Calculated properties

Compound & Symmetry & System & Theory & Remark & Result & experiment \\
\hline
tetragonal NiZnAl$_2$ & P4/mmm & - & r2SCAN & - & mean atomic volume 14 A^3/atom & - \\
cubic potassium sulfide & Fm-3m & - & PET-OMAD-S (machine-learned potential) & - & lattice thermal conductivity at 300 K, averaged over x, y and z 3.421 W/m·K; lattice thermal conductivity (κ$_{xx}$ + κ$_{yy}$ + κ$_{zz}$)/3 at 300 K with one isotope per element 3.444 W/m·K & - \\
orthorhombic LaNi$_4$Cu$_2$Ge$_2$ & Cmcm & - & r2SCAN & - & density 7.95 g/cm^3; E$_{hull}$ (compound itself excluded from the hull) 127 meV per atom; cohesive energy E$_c$ 4.49 eV atom⁻¹; DOS at E$_F$ 0.67 per eV per atom & - \\
tetragonal gallium(I) tetrachloroaluminate & I4$_1$/a & compare: mixture & LDA & - & DFT-LDA bandgap E$_g$ 3.84 eV & - \\
RbNiWCl6 & P3m1 & - & r²SCAN+U+rVV10 & - & density 3.54 g/cm^3; E$_{hull}$ (compound itself excluded from the hull) 53 meV per atom & - \\
cubic LaAcAl$_2$O$_6$ & Fm-3m & - & r2SCAN & - & density 7.65 g/cm^3; E$_{hull}$ (compound itself excluded from the hull) 7 meV per atom; cohesive energy E$_c$ 6.77 eV atom⁻¹ & - \\
tetragonal CuZn$_2$GaTe$_4$ & I-42m & pair: Cu Zn & a learned potential & - & lowest two-atom swap energy from a machine-learned potential 0.25 eV; energy above this structure of the most favorable alternative small-cell ordering from a machine-learned interatomic potential 2 meV per atom & - \\
rhombohedral FeVO$_3$ & R3c & - & r²SCAN+U & - & density 5.06 g/cm^3; E$_{hull}$ (compound itself excluded from the hull) 16 meV per atom & - \\
tetragonal TiAg & P4/nmm & - & AM05 & - & mean atomic volume 16 A^3/atom & TiAg (P4/mmm): volume = 17.17 Å³/atom (diffraction) \\
zinc-doped GaSb with a dopant concentration of 10^20.1 cm⁻³, grown at 400 °C and anion share 0.7 & - & - & VASP (PBEsol with hybrid band edges) & in holes, at the solubility limit & log10 doping limit (cm⁻³) 20.07 & - \\
PrN & Fm-3m & - & PBE & - & elastic-constant Debye temperature T$_D$ 387.1 K & - \\
tetragonal MoCo$_2$Ag & P4/mmm & - & LDA & - & mean atomic volume 12 A^3/atom & - \\
hexagonal LuNiP & P-6m2 & - & r²SCAN, for the best-conducting or the mean polarisation & - & energy of the first plasmon for the polarisation of highest conductivity or averaged over polarisations 17.94 eV & - \\
orthorhombic Rb$_2$CaSnPo$_4$ & Cmc2$_1$ & - & r²SCAN+rVV10 & - & density 6.11 g/cm^3; E$_{hull}$ (compound itself excluded from the hull) 23 meV per atom; cohesive energy E$_c$ 3.04 eV atom⁻¹ & - \\
LaAgH3 & Pm-3m & - & r2SCAN & - & highest Γ-point phonon frequency without LO–TO splitting 1109 cm⁻¹; frequency of the lowest-lying optical mode -69 cm⁻¹ & - \\
monoclinic SbAsO$_4$ & P2$_1$/m & - & HSE06 & - & calculated VBM–CBM gap 4.7 eV & - \\
macedonite (lead titanate) & - & +1.6% biaxial strain in the (001) plane & PBEsol & - & mean high-frequency relative permittivity 7.474; direction-averaged n(0) 2.734 & unstrained PbTiO3 (P4mm): electronic permittivity = 6.25; unstrained PbTiO3 (tetragonal, P4mm): refractive index = 2.75 (at 589 nm) \\
B2PSb & P-4m2 & at 8 GPa & PBEsol0 & - & calculated direct gap E$_g$,dir 1.961 eV & - \\
monoclinic ZnSiS$_3$ & Cc & - & PBEsol & - & bulk modulus 36 GPa & - \\
ZrWTi2C4 & I-4m2 & - & PET-MAD-S 1.6 (machine-learned potential) & - & elastic modulus C$_{44}$ 132.3 GPa; Poisson's ratio (Voigt–Reuss–Hill average) 0.224; speed of sound (longitudinal, polycrystalline) 7.673 km s⁻¹; polycrystalline shear wave velocity 4.577 km s⁻¹; elastic-constant Debye temperature T$_D$ 680.7 K & - \\
niningerite (magnesium sulfide) & - & +3% uniaxial strain along [001] & r2SCAN & - & mean atomic volume 18 A^3/atom & unstrained MgS (Fm-3m): volume = 17.61 Å³/atom (diffraction) \\
YAgCdP2 & P3m1 & gap: HSE06, wavelength: 589, thickness: 500 & r²SCAN with independent particles and HSE06's gap, where absorption reaches 1 per μm & by direct transitions alone, 0.29 eV above the indirect gap & photon energy at which the absorption coefficient reaches 1 μm⁻¹ 1.56 eV & - \\
fcc calcium & - & - & PBE & - & mean atomic volume 42 A^3/atom & volume = 43.34 Å³/atom (diffraction) \\
rhombohedral WSTe & R3m & ultrathin sheet, 4 layers & PBE+D3(BJ) & - & cleavage energy 0.9 J/m2 & - \\
trigonal Li$_2$BeTeBr$_2$ & P3m1 & - & r2SCAN & - & density 3.56 g/cm^3; E$_{hull}$ (compound itself excluded from the hull) 37 meV per atom; cohesive energy E$_c$ 3.26 eV atom⁻¹ & - \\
orthorhombic Sr$_2$OBr$_2$ & Ibam & - & r²SCAN+rVV10, averaged at 300 K & - & average hole effective mass 4.35 mₑ & - \\
ScBe2B2C & I4/mmm & - & r2SCAN & - & mean atomic volume 9 A^3/atom & - \\
ReC2 & P63/mmc & - & PET-OMAD-S (machine-learned potential) & without LO-TO splitting & top zone-centre optical mode 690 cm⁻¹ & - \\
rhombohedral MgCdTe$_2$ & R3m & on the lattice of MgZnTe2 & r2SCAN & without LO-TO splitting & top zone-centre optical mode 290 cm⁻¹ & - \\
monoclinic Sn$_3$PtSe$_4$S$_4$ & C2/m & - & WC & doubtful: the gap is so narrow that the bands may be inverted & hole effective mass (harmonic mean over directions) 0.823 mₑ & - \\
L12 ZrIr$_3$ & - & - & PET-OMAD-S (machine-learned potential) & - & speed of sound (longitudinal, polycrystalline) 5.036 km s⁻¹; polycrystalline shear wave velocity 2.869 km s⁻¹; elastic-constant Debye temperature T$_D$ 383.3 K & - \\
orthorhombic ZnAlF$_5$ & Immm & - & r²SCAN0 & - & E$_f$ -3.4 eV atom⁻¹ & - \\